DFT results

Compound & Space group & Case & experimental value & Functional & Remark & Result \\
\hline
Mg3NF3 & Pm-3m, #221 & under biaxial strain of +2.4% in the (111) plane, other dimensions fixed & - & PBEsol & - & energy relative to the unstrained cell 9.548 meV/atom; mean in-plane stress, positive in tension 6.258 GPa \\
cubic Rb2S & - & +2.25% [001] uniaxial strain & - & PBE & - & mean electron mass 0.34 m_e \\
4H-Ge & - & initially P63/mmc & Ge (Fd-3m): volume = 22.63 Å³/atom (diffraction) & Tersoff (force field) & - & volume 22.6 Å³/atom \\
strontium cobalt silicide SrCoSi & P4/nmm, #129 & - & - & r²SCAN & - & density 4.23 g/cm³; cohesive energy 4.15 eV/atom; states at Fermi level 0.48 per eV per atom \\
MgB2O4 & P21/c & - & - & r²SCAN & - & theoretical band gap 5.37 eV \\
InBiPBr & - & sheet, two layers, turned 180°, Bi over P & - & PW91 & doubtful & density of states within about 0.2 eV of the Fermi level 0.202 states/eV per atom \\
radium zirconium sulfide RaZrS3 & Pnma, #62 & - & - & r2SCAN+rVV10 & - & change of the mean refractive index with pressure 11.04 10⁻³ per GPa; largest acousto-optic figure of merit for longitudinal sound 17.97 10⁻¹⁵ s³/kg; largest Brillouin figure n⁷p²/ρv 1237.8 10⁻⁹ m² s/kg \\
FeThI5Cl & P1, #1 & - & - & r2SCAN+U & the magnetic order is undecided & net moment 0.50 μB/atom \\
cubic MnZrF6 & - & - & - & r²SCAN & - & volume 17.4 Å³/atom \\
tungsten oxide WO3 & P4/nmm, #129 & NSP calculation & WO3 (P21/c): density = 7.16 g/cm³, cohesive energy = 2439.8 kJ/mol, or 6.3217 eV per atom (atomisation enthalpy at 298 K) & r²SCAN & - & density 6.90 g/cm³; cohesive energy 6.43 eV/atom \\
MgZn2-type Na2Ba & - & - & - & r²SCAN & - & share of sunlight that a flat surface absorbs 27 %; plasmonic quality −ε1/ε2 at 633 nm 1.98; reflectance at 633 nm 76 %; share of daylight that a film 10 nm thick passes 64 % \\
potassium telluride KTe & P63/mmc, #194 & - & - & r²SCAN & - & density 3.29 g/cm³; energy above competing phases -13 meV/atom; cohesive energy 2.58 eV/atom \\
Sc2Rh2IrZn & P-3m1 & - & - & r²SCAN & - & density 9.99 g/cm³; energy above competing phases 9 meV/atom; cohesive energy 5.51 eV/atom; states at Fermi level 0.29 per eV per atom \\
rock-salt NaBr & Fm-3m, #225 & - & shear modulus = 11.41 GPa (rock salt, 300 K, Hill average of single-crystal constants, ultrasonic pulse), Young's modulus = 29 GPa, C11 = 48 GPa (4.2 K), C12 = 9.7 GPa (rock-salt, single crystal, 293 K), C44 = 9.98 GPa (cubic, single crystal, 300 K) & PBEsol & - & shear modulus (Hill average) 12.13 GPa; Young's modulus (Hill average) 30.63 GPa; elastic constant C11 45.59 GPa; elastic constant C12 9.47 GPa; elastic constant C44 9.24 GPa \\
InGeP & Imm2, #44 & - & - & r²SCAN & - & theoretical band gap 0.69 eV \\
Rb2KTaO8 & I-42m & - & - & PBEsol & doubtful & hole mass (harmonic mean over directions) 3.882 m_e \\